Computed values

| compound | space group | system | theory | remark | result | measured |
|---|---|---|---|---|---|---|
| ramsdellite titanium(IV) oxide | - | Sb_{Ti} center, doped with 6.25% antimony | DFT-HSE06 | - | calculated widest DOS gap near the Fermi level E_F 2.982 eV; calculated HOMO-LUMO energy gap ΔE_HL 1.218 eV; total spin moment per cell 1 μB; largest atomic spin magnetic moment 0.346 μB | undoped TiO2 (phase not stated): band gap = 3.0 eV (298 K) |
| In2Sc2Y3N7 | Imm2 | - | DFT-HSE06 | - | calculated widest DOS gap near the Fermi level E_F 1.739 eV; calculated HOMO-LUMO energy gap ΔE_HL 1.739 eV | - |
| UMgBa2O6 | Fm-3m | In_{Mg} center, sublattice concentration 1/4 | DSH | doubtful | calculated widest DOS gap near the Fermi level E_F 3.593 eV | - |
| alpha-tungstic oxide | P4/ncc | Pt_{W} center, sublattice concentration 1/8 | CAM-B3LYP | doubtful: the cells may differ in a second way, such as a distortion that only some of them made, so their differences needn't come from the stated change | calculated widest DOS gap near the Fermi level E_F 3.981 eV; calculated HOMO-LUMO energy gap ΔE_HL 3.981 eV | undoped WO3 (P21/c): band gap = 2.7 eV (indirect) |
| LiN3 (lithium azide) | R-3m | - | PBEsol+D3(BJ) | - | calculated widest DOS gap near the Fermi level E_F 3.613 eV; calculated HOMO-LUMO energy gap ΔE_HL 3.613 eV | - |
| BaSr3S4 | Cmmm | neutral S vacancy (next to 2 Ba and 4 Sr), 48-atom cell | DFT-HSE06 | doubtful | calculated widest DOS gap near the Fermi level E_F 3.033 eV; total spin moment per cell 0.001 μB | - |
| GdAlO3 (gadolinium orthoaluminate) | Imma | - | DFT-HSE06 | - | calculated widest DOS gap near the Fermi level E_F 5.542 eV; calculated HOMO-LUMO energy gap ΔE_HL 5.542 eV; largest atomic spin magnetic moment 6.936 μB | GdAlO3 (Pnma): optical gap = 7.08 eV (host exciton energy), ordered moment = 6.1 μB (for Gd, below 0.83 of the Néel temperature, neutron diffraction) |
| Zn3Cd4Te7 | Imm2 | Hg_{Cd} center (site 4 of 4), sublattice concentration 1/8 | DD-r2SCANH | - | calculated widest DOS gap near the Fermi level E_F 1.598 eV; calculated HOMO-LUMO energy gap ΔE_HL 1.598 eV | - |
| Ga11CdIn4Se12S4 | R3m | - | HSE06+D3(BJ) | - | calculated widest DOS gap near the Fermi level E_F 1.266 eV; calculated HOMO-LUMO energy gap ΔE_HL 0.000 eV | - |
| CuGaSiSe4 | I-4 | neutral Si vacancy, 35-atom cell | DFT-HSE06 | - | calculated widest DOS gap near the Fermi level E_F 2.018 eV; calculated HOMO-LUMO energy gap ΔE_HL 2.018 eV | - |
| Ba2LaTaO6 | R-3 | - | mTASK | - | calculated widest DOS gap near the Fermi level E_F 5.168 eV; calculated HOMO-LUMO energy gap ΔE_HL 5.168 eV | - |
| Ni2Sc2O7 | Fd-3m | Ti_{Sc} center, sublattice concentration 1/8 | DFT-HSE06 | - | calculated widest DOS gap near the Fermi level E_F 1.845 eV; calculated HOMO-LUMO energy gap ΔE_HL 0.000 eV | - |
| ordered In0.5Ga0.5S0.75Te0.25 | Pm | - | r2SCAN+rVV10 | - | calculated widest DOS gap near the Fermi level E_F 1.042 eV; calculated HOMO-LUMO energy gap ΔE_HL 1.042 eV | - |
| SnIrMnTi | F-43m | Ir_{Mn}^{0} center, 32 atoms per supercell | DFT-HSE06 | - | calculated widest DOS gap near the Fermi level E_F 0.310 eV; calculated HOMO-LUMO energy gap ΔE_HL 0.310 eV; largest atomic spin magnetic moment 0.867 μB | - |
| ZnBe2Te3 | Cc | - | DFT (LDA) | - | calculated widest DOS gap near the Fermi level E_F 2.154 eV; calculated HOMO-LUMO energy gap ΔE_HL 2.154 eV | - |
| MgZn7O8 | I-42m | neutral Zn vacancy (site 2 of 3), 32-atom cell | DFT-r2SCAN | - | calculated widest DOS gap near the Fermi level E_F 1.298 eV; calculated HOMO-LUMO energy gap ΔE_HL 0.000 eV | - |